Simulation summary

triclinic Cu₂Mn(PO₄)₂ in P1, #1 by r²SCAN+U -> calculated energy gap 1.05 eV
rhombohedral rubidium magnesium manganese bromide (Rb₂MgMnBr₆) in R-3m, #166 by HSE06 hybrid DFT -> calculated energy gap 4.23 eV
triclinic gadolinium cobalt aluminum oxide (Gd₈CoAl₇O₂₄) in P-1, #2 by HSE06 hybrid DFT -> calculated energy gap 4.83 eV
monoclinic potassium sodium erbium chloride (K₂NaErCl₆) in P2₁/c, #14 by HSE06 hybrid DFT (remark: 4f levels left out) -> calculated energy gap 7.10 eV
orthorhombic Sn₂GeSe₃ in Immm, #71 by r²SCAN+rVV10 -> calculated energy gap 0.00 eV
cubic LiBa₄Sb₃O₁₂ in Im-3m, #229 by HSE06 hybrid DFT -> calculated energy gap 3.51 eV
monoclinic calcium hafnium vanadium oxide (Ca₂HfVO₆) in C2/m, #12 by HSE06 hybrid DFT -> calculated energy gap 2.62 eV
Hf3InP in Cmcm, +2.4% uniaxial strain along [010], other dimensions held by HSE06 hybrid DFT -> calculated energy gap 0.00 eV
triclinic Zr₂HfGeO₈ in P-1, #2, (2,2) superlattice by DD-RSH-CAM -> calculated energy gap 6.88 eV
trigonal thallium lead uranium bromide (TlPbUBr₆) in P-31c, #163 by r²SCAN+U -> calculated energy gap 2.29 eV
RbLiS in P4/nmm by HSE06 hybrid DFT -> calculated energy gap 3.84 eV
Ca4VO5 in C2/m by r2SCAN meta-GGA -> calculated energy gap 1.91 eV
orthorhombic Pb₃SnSe₃Te in Amm2, #38, (001) plane strained biaxially by -3%, remaining dimensions unchanged by HSE06 hybrid DFT -> calculated energy gap 0.00 eV
orthorhombic I by GW (G0W0 from r²SCAN) -> calculated energy gap 1.67 eV; vs expt.: band gap = 1.3 eV
In3GaO6 in Ia-3 by HSE06 hybrid DFT -> calculated energy gap 2.75 eV
NaCo2FeF8 in Cmmm by HSE06 hybrid DFT -> calculated energy gap 2.88 eV
orthorhombic Cd₄MgHgSe₄Te₂ in Pmm2, #25, (1,1) superlattice by EV93 -> calculated energy gap 0.88 eV
tetragonal ordered SnS₀.₅Se₀.₂₅Te₀.₂₅ in P4mm, #99, keeping the Pb₄S₂SeTe lattice by r2SCAN meta-GGA -> calculated energy gap 0.35 eV
high-pressure clinoenstatite (MgSiO₃) by HSE06 hybrid DFT -> calculated energy gap 6.64 eV; vs expt.: MgSiO3 (enstatite, Pbca): band gap = 8.8 eV (300 K, normal-incidence specular reflectance)
monoclinic ordered SrCaSi₀.₅Ge₀.₅O₄ in C2, #5 by HISS -> calculated energy gap 6.54 eV
orthorhombic Li₃Ba₃Sm₂ScO₉ in Pnma, #62 by HSE06 hybrid DFT (remark: 4f levels left out) -> calculated energy gap 4.25 eV
tetragonal lanthanum niobium oxide (LaNbO₄) in P4/nbm, #125 by GW (G0W0 from HSE06) -> calculated energy gap 5.85 eV; vs expt.: LaNbO4 (monoclinic fergusonite, C2/c): band gap = 4.35 eV (powder, UV-vis diffuse reflectance)
Mg2MnGaN4 in Pmn21 by HSE06 hybrid DFT -> calculated energy gap 1.60 eV
monoclinic YbFe(PO₄)₂ in C2/m, #12 by HSE06 hybrid DFT -> calculated energy gap 3.69 eV